First-principles data

Q: What does LDA give for Cd3STe2 [P6_3mc, no. 186]?
A: The formation energy per atom is -0.42 eV/atom.

Q: What does PBEsol+U give for alpha-iron sesquioxide (remark: without LO-TO splitting)?
A: The ω_max(Γ) is 633 cm-1.
Experiment gives it a highest zone-centre phonon of 610 cm⁻¹ (corundum-type alpha, powder, Raman spectroscopy).

Task: estimate the r²SCAN result for CuBe2GaSe4 [I-42m].
Answer: magnitude of the Be quadrupole coupling constant 0.123 MHz, highest ν_NQR(Be) 0.061 MHz, electric field gradient Vzz at Ga -2.34 ×10²¹ V/m², asymmetry parameter of the electric field gradient at Ga 0.00, magnitude of the Ga quadrupole coupling constant 9.67 MHz and highest ν_NQR(Ga) 4.83 MHz

Task: estimate the r²SCAN+rVV10 result for orthorhombic lanthanum yttrium oxide (100)/tetragonal thorium oxytelluride (001).
Answer: work of separation W_sep 0.385 J m-2, shortest interatomic distance across the interface 2.88 angstrom and interface dipole potential -0.210 eV

Task: estimate the r²SCAN+rVV10, from the Fermi surface result for Ag3Au2 [I4/mmm].
Answer: ⟨ωp⟩ 8.39 eV

Task: estimate the r²SCAN+rVV10 result for BaSr3Ni [I4mm].
Answer: shear modulus G 10.1 GPa, modulus of elasticity 24.6 GPa, Poisson's ratio 0.22, ρ_calc 3.38 g cm⁻³, bulk modulus of elasticity 14.5 GPa and universal anisotropic index 0.14

Q: What does r²SCAN give for Mg5AgGa2 [Pbam, no. 55]?
A: The intraband plasma frequency is 5.82 eV, the root-mean-square Fermi velocity is 8.63 ×10⁵ m/s, the resistivity–mean free path product (ρλ) is 13.3 ×10⁻¹⁶ Ω m², the lowest free-carrier plasma energy is 5.24 eV, the maximum plasma energy ħω_p is 6.22 eV and the resistivity × MFP along the best axis is 12.3 ×10⁻¹⁶ Ω m².

Q: What does GGA-PBEsol give for cubic ZrO2 [Fm-3m]?
A: The average volume per atom is 10.8 Å³ per atom.
Experimentally, it has a volume of 11.34 Å³/atom (diffraction).

Q: What does r²SCAN give for calcium metavanadate (CaV2O6) [C2/c, no. 15] (temperature: 300 K)?
A: The phonon frequency below which 50% of the heat is carried for a grain size of 100 nm is 117 cm-1 and the phonon frequency below which 90% of the heat is carried for a grain size of 100 nm is 735 cm-1.

Task: estimate the r²SCAN+rVV10 shifted to the HSE06 gap result for SbS24I3 [R3m, no. 160].
Answer: refractive index n (λ → ∞) 2.32, clamped-ion dielectric permittivity ε(∞) 5.36, real part of the complex refractive index at 589 nm 2.46, optical birefringence (λ → ∞) 0.414, Δn(589 nm) 0.494 and νd 12

Q: What does r²SCAN give for Ru2ZnAl3 [P4/mmm, no. 123]?
A: The interband contribution to ε2 at 3 eV is 13 and the interband contribution to ε2 at 5 eV is 9.1.

Task: estimate the r²SCAN+rVV10 with HSE06 band edges result for a fluorite-type nickel disilicide (110)/α-NdB3O6 (10-1) stack (remark: this method failed a lab check: a barrier's change between two metals on one substrate; 4f levels left out).
Answer: Schottky barrier to the conduction band 4.20 eV and Schottky barrier to the valence band 3.25 eV

Task: estimate the r²SCAN result for Ca5AuSi2 [I4/mcm, no. 140].
Answer: lightness (L*) 71, a* value -2, b* (CIELAB color) -7 and C* value in CIELAB color space 8

Task: estimate the r²SCAN+U result for FeRhO4 [P2_1/c, no. 14].
Answer: formation energy per atom -1.16 eV/atom

Q: What does r²SCAN+rVV10 give for PrTeCl [P4/nmm, no. 129] (remark: 4f levels left out)?
A: The calculated energy band gap is 0.73 eV.

Task: estimate the r²SCAN result for Ag5BS4 [Pmmn, no. 59].
Answer: electronic density of states at the Fermi level N(EF) 0.013 per eV per atom

Task: estimate the BEEF-vdW result for strontium carbonate (SrCO3) [R3m, no. 160].
Answer: minimum optical phonon frequency ω_min at the Γ point (imaginary modes negative) 57.30 cm-1

Q: What does HSE give for Na2CdUSe4 [P2/m, no. 10]?
A: The calculated lowest direct bandgap is 2.41 eV.

Q: What does r²SCAN give for Ti5VRu6 [Immm, no. 71]?
A: The Re(ε) at 633 nm is 26 and the ε″(633 nm) is 38.

Task: estimate the r²SCAN result for Ag3TaS4 [P-43m] (remark: signs depend on the cell's orientation).
Answer: nonlinear optical coefficient d14 -2.84 pm/V

Task: estimate the r²SCAN with HSE06 band edges result for the H interstitial in sillimanite (Al2SiO5) (in the growth limit that most favours this defect).
Answer: formation energy E_f of the defect with charge +1 for a Fermi level at the top of the valence band -1.79 eV, formation energy E_f of the defect with charge 0 for a Fermi level at the top of the valence band 3.57 eV and formation energy E_f of the defect with charge -1 for a Fermi level at the top of the valence band 7.25 eV

Task: estimate the HSE06+SOC result for CaCuScSe3 [P2_1/m, no. 11].
Answer: intrinsic S at 600 K -228 uV/K and intrinsic S at 900 K -182 uV/K

Task: estimate the r²SCAN result for Ca8N4Se [F-43m, no. 216] (temperature: 300 K).
Answer: median free path ℓ of the phonons that carry heat 24 nm, thermal-conductivity-weighted median phonon group velocity 2.8 km/s and κ-weighted median phonon relaxation time 8.2 ps

Q: What does r²SCAN with HSE06 band edges give for a N atom occupying an O lattice site in lanthanum monosilicate (La2SiO5) [C2/c, no. 15] (frac. coords [0.2, 0.44, 0.43], Wyckoff symbol 8f)?
A: The emission FWHM at 300 K for electron capture in charge state 0 is 0.70 eV.